First-principles data

| formula | space group | system | experiment | method | remark | result |
|---|---|---|---|---|---|---|
| ZrSnS4 | P2/m, no. 10 | sheet, N = 3 layers | - | r²SCAN+D3(BJ) | - | cleavage energy Ecl 0.32 J m⁻² |
| Al3CrO6 | R3 | double counting: following, kelvin: 600 | - | PBEsol+DMFT at 600 K, paramagnetic | - | DMFT long-time local moment along one axis in the paramagnetic state, maximum over sites 2.9 μ_B; largest equal-time local moment along one axis in DMFT 3.07 μ_B |
| TiCrRu2As2 | R3m, no. 160 | - | - | HSE06 | - | computed band gap Eg 0.81 eV |
| Li3Y2AsP2 | R3m | - | - | HSE06 | - | computed band gap Eg 0.20 eV |
| LiFe3As2 | P4mm | - | - | PBE | - | D_calc 6.57 g/cm^3; energy above the lowest-energy combination of other phases 71 meV/atom; cohesive energy per atom 3.95 eV/atom; total density of states (TDOS) at EF 0.48 per eV per atom |
| Ag2Fe3Cl13 | P1, no. 1 | - | - | r²SCAN+rVV10 | - | formation energy from the elements -0.92 eV/atom |
| BiSbSe2Te | R3m | sheet, 3 layers | - | PBE+D3(BJ) | - | cleavage energy Ecl 0.43 J m⁻² |
| AlNbRu2 | P4/mmm | - | - | PBEsol | - | D_calc 9.304 g/cm^3; mean nearest-neighbour distance 2.643 Å; lattice parameter a 3.081 Å; cell length c 6.054 Å; average distance from the Al site to its 8 nearest neighbors 2.633 Å |
| rock-salt ScAs | Fm-3m | +2.4% biaxial strain in the (001) plane | - | MACE-MPA-0 (machine-learned potential) | - | lowest optical phonon frequency at Γ (imaginary shown as negative) 186.4 1/cm |
| TiTaRu2 | Fm-3m, no. 225 | - | - | PET-MAD-S 1.6 (machine-learned potential) | - | lowest optical phonon frequency at Γ (imaginary shown as negative) 158.3 1/cm |
| TiAgGa2 | I-4m2 | - | - | PET-OMat-S (machine-learned potential) | - | shear modulus (VRH average) 19.97 GPa; modulus of elasticity (Hill average) 55.87 GPa; C11 109.8 GPa; C12 103.8 GPa; C13 71.80 GPa; C33 117.3 GPa |
| hexagonal CdS | - | +2% isotropic strain within the (0001) plane | - | LDA | - | E_strain 6.175 meV/atom; avg. in-plane stress (+ = tension) 2.071 GPa |
| GeBr2 | P-3m1, no. 164 | - | - | r2SCAN | - | formation energy from the elements -0.55 eV/atom |
| LiNb2O4Br3 | Cmm2, no. 35 | - | - | r²SCAN+rVV10 | - | net magnetization 0.00 Bohr magnetons per atom |
| Ce2N2Te | P-3m1, no. 164 | (01-12) slab | - | r²SCAN+rVV10 | - | surface energy γ 0.97 J m⁻² |
| fcc Ca | Fm-3m | +4.5% shear strain between [001] and [110] | - | PET-OMat-S (machine-learned potential) | - | E_strain 3.700 meV/atom; shear stress 0.628 GPa |
| Ga3AlAs3Sb | P3m1, no. 156 | - | - | PBEsol | - | bulk modulus K 63 GPa |
| pyrite-type RuSe2 | - | - | volume = 17.42 Å³/atom (diffraction) | r²SCAN+rVV10 | - | atomic volume 17.6 Å³/atom |
| ZnBe2N2 | P2/m | - | - | r2SCAN | - | D_calc 4.51 g/cm^3; energy above the lowest-energy combination of other phases 88 meV/atom; cohesive energy per atom 4.46 eV/atom |
| SnSiO4 | Pmn21 | +2.4% biaxial strain in the (001) plane | - | HSE06@PBE | - | computed minimum direct energy gap 3.172 eV |
| LiCa3Cu2As3 | Amm2 | - | - | HSE06 | - | computed band gap Eg 1.05 eV |
| LaPt2 | Fd-3m, no. 227 | using the YPt2 cell parameters | - | PBEsol | - | lowest optical phonon frequency at Γ (imaginary shown as negative) 64.72 1/cm; λep 0.229; electron MFP at room temperature 9.316 nm |
| CaLu4ON4 | P4/nmm, no. 129 | - | - | r2SCAN | - | bulk modulus K 169 GPa |
| GaInN2 | P3m1 | - | - | PBEsol | without LO-TO splitting | ω_max(Γ) 679 1/cm |
| AgBiI4 | Imma, no. 74 | - | - | r²SCAN+rVV10 | - | formation energy from the elements -0.41 eV/atom |
| ordered AlAs0.5P0.5 | P3m1, no. 156 | - | - | PBEsol | without LO-TO splitting | ω_max(Γ) 412 1/cm |
| GdZrTeI5 | P1, no. 1 | - | - | r2SCAN | - | maximum on-site magnetic moment 7.01 μ_B; magnetization 0.24 T; energetic preference for ferromagnetism over the lowest-lying alternative ordering 0.0 meV per magnetic atom |
| LuNiSn4 | Cmcm | - | - | r2SCAN | - | width of the photon-energy interval showing hyperbolic behaviour 0.00 eV; C* value in CIELAB colour space 3; L* 83; a* value -1; b* value 2; lowest plasma energy ħω_p over all polarisations 2.64 eV |
| KAu3S2 | P-3m1 | - | - | r²SCAN+rVV10 | - | formation energy from the elements -0.43 eV/atom |
| ZrNiP | P63/mmc | - | - | r2SCAN | - | D_calc 6.80 g/cm^3; energy above the lowest-energy combination of other phases -53 meV/atom; cohesive energy per atom 5.83 eV/atom; total density of states (TDOS) at EF 0.56 per eV per atom |
| AuSbTe | C2/c | - | - | HSE06 | - | computed minimum direct band gap 0.70 eV |
| C2Si | P3m1 | (11-20) surface, 4.4 Å film | - | PBEsol | - | work function φ 4.95 eV |